Computed values

TiNb [P21/m] by DFT (r2SCAN) → magnetisation μ_0M 0.011 T, spin polarisation P(E_F) 1 %
NiPt [Pm] by DFT (r2SCAN) → magnetisation μ_0M 0.54 T, spin polarisation P(E_F) -54 %; vs experiment: Ni0.5Pt0.5 (alloy, Fm-3m): saturation moment per atom = 0.22 μB (average moment per atom)
Fe5O4F8 [Cmmm] by r²SCAN+U → magnetisation μ_0M 0.24 T
K2PbNpCl8 [P2/m] by r²SCAN+rVV10 → magnetisation μ_0M 0.10 T
SrPt3Rh4O12 [Im-3] by DFT (r2SCAN) → magnetisation μ_0M 0.090 T, spin polarisation P(E_F) 8 %
NpAs [Fm-3m] by DFT (r2SCAN) → magnetisation μ_0M 0.87 T
MgCrPd14 [P4/mmm] by DFT (r2SCAN) → magnetisation μ_0M 0.11 T, spin polarisation P(E_F) 32 %
La3Pd [Cmcm] by DFT (r2SCAN) → magnetisation μ_0M 0.009 T, spin polarisation P(E_F) 6 %
PaTi4S8 [R-3m] by DFT (r2SCAN) → magnetisation μ_0M 0.046 T, spin polarisation P(E_F) 8 %
ThPa2O6 [P-3m1] by DFT (r2SCAN) → magnetisation μ_0M 0.19 T, spin polarisation P(E_F) 98 %
LiCrH4 [I41/amd] by DFT (r2SCAN) → magnetisation μ_0M 0.83 T, spin polarisation P(E_F) -66 %
Nb4MnRu5 [C2/m] by DFT (r2SCAN) → magnetisation μ_0M 0.21 T, spin polarisation P(E_F) -15 %
CrTi4S8 [R-3m] by DFT (r2SCAN) → magnetisation μ_0M 0.14 T, spin polarisation P(E_F) 22 %
Ba3Pu2MoO9 [P2/m] by DFT (r2SCAN) → magnetisation μ_0M 0.49 T, spin polarisation P(E_F) 100 %
Ra2MnUO6 [Fm-3m] by r²SCAN+U → magnetisation μ_0M 0.37 T
CaBiUO2 [I4mm] by DFT (r2SCAN) → magnetisation μ_0M 0.22 T, spin polarisation P(E_F) 35 %
LiTl2CrF6 [Fm-3m] by r²SCAN+U → magnetisation μ_0M 0.25 T
Y3Sc [Pmm2] by DFT (r2SCAN) → magnetisation μ_0M 0.25 T, spin polarisation P(E_F) -5 %
VSi2O6 [C2/c] by r²SCAN+U → magnetisation μ_0M 0.11 T
Fr2NaMo3F12 [R-3m] by r²SCAN+U → magnetisation μ_0M 0.32 T
Ni(ClO4)2 [R-3] by r²SCAN+rVV10 → magnetisation μ_0M 0.17 T
CaNb2F11 [Ibam] by DFT (r2SCAN) → magnetisation μ_0M 0.059 T, spin polarisation P(E_F) 100 %
NiPt5 [C2/m] by DFT (r2SCAN) → magnetisation μ_0M 0.36 T, spin polarisation P(E_F) -15 %
GdPd2Ge [Pnma] by DFT (r2SCAN) → magnetisation μ_0M 1.13 T, spin polarisation P(E_F) 21 %